Simulation summary

* MoW$_2$Ta, (010) film, ~11 Å thick, indexed on the ordered crystal's axes, outermost Mo replaced by Ru: MS-PBEl N(E) within ~0.2 eV of E$_F$ 0.604 states/eV per atom
* ScCaSe$_2$, (100) film, ~8 Å slab cut parallel to {110} of the cubic parent structure, with Ba occupying the outermost Ca sites: DFT (PBEsol) N(E) within ~0.2 eV of E$_F$ 0.493 states/eV per atom
* MoNiH$_6$ [No. 166]: SOGGA N(E) within ~0.2 eV of E$_F$ 0.320 states/eV per atom
* Y$_2$La$_2$Ge$_2$O [No. 139]: hybrid DFT (HSE06) N(E) within ~0.2 eV of E$_F$ 0.763 states/eV per atom
* Pb$_2$FeHfO$_6$ [No. 225]: LAK N(E) within ~0.2 eV of E$_F$ 0.145 states/eV per atom, degree of spin polarisation around E$_F$ 99.97 %, maximum local spin moment 3.589 μB
* BaSbAs [No. 11], +1% strain along the [001] axis, no transverse cell relaxation: DFT (PBEsol) (remark: doubtful) N(E) within ~0.2 eV of E$_F$ 0.320 states/eV per atom
* AlWTi [No. 63], fixed VWAl cell: vdW-DF2 N(E) within ~0.2 eV of E$_F$ 0.814 states/eV per atom
* AlAu$_6$ [No. 148], at 10 gigapascals: DFT (PBEsol) N(E) within ~0.2 eV of E$_F$ 0.300 states/eV per atom
* GaZn$_2$Ca$_3$ [No. 123]: HISS N(E) within ~0.2 eV of E$_F$ 0.473 states/eV per atom
* fcc Cu: DFT (PBEsol) N(E) within ~0.2 eV of E$_F$ 0.296 states/eV per atom, Fermi velocity averaged over the Fermi surface 10.96 10⁵ m/s, shear modulus (VRH average) 58.66 GPa, VRH Young's modulus 157.3 GPa, elastic modulus C$_{11}$ 204.2 GPa, elastic modulus C$_{12}$ 144.4 GPa; vs measured: shear modulus 48 GPa (fcc), Young's modulus 123 GPa (fcc), C11 170 GPa (fcc), C12 121.4 GPa (single crystal, 300 K)
* Cu$_3$S$_2$ [No. 155]: hybrid DFT (HSE06) (remark: doubtful: the average over energy may be far from the value at the Fermi level itself, and can even change the other way) N(E) within ~0.2 eV of E$_F$ 0.820 states/eV per atom
* Sn$_6$AuCu$_3$ [No. 166], uniaxially strained by -3% along [0001]: r2SCAN+SOC N(E) within ~0.2 eV of E$_F$ 0.371 states/eV per atom, elastic strain energy 5.007 meV atom⁻¹, uniaxial stress σ (positive in tension) -2.464 GPa
* AgIr$_2$ScB$_2$ [No. 65]: DFT (PBEsol) N(E) within ~0.2 eV of E$_F$ 0.458 states/eV per atom, shear modulus (VRH average) 89.85 GPa, VRH Young's modulus 233.8 GPa, ν (Hill average) 0.301, longitudinal acoustic velocity (polycrystalline average) 5.233 km s⁻¹, v$_t$ (polycrystal) 2.793 km s⁻¹
* Ga$_3$PdIr$_2$(110) surface [No. 123], 4.1 Å thin film: v2-sregTM N(E) within ~0.2 eV of E$_F$ 0.842 states/eV per atom
* Cu$_7$Rh [No. 187]: DFT (PBEsol) N(E) within ~0.2 eV of E$_F$ 0.404 states/eV per atom
* CaRh2Ge2 [I4/mmm], (100) surface, 8.2 Å film: hybrid DFT (HSE06) N(E) within ~0.2 eV of E$_F$ 0.299 states/eV per atom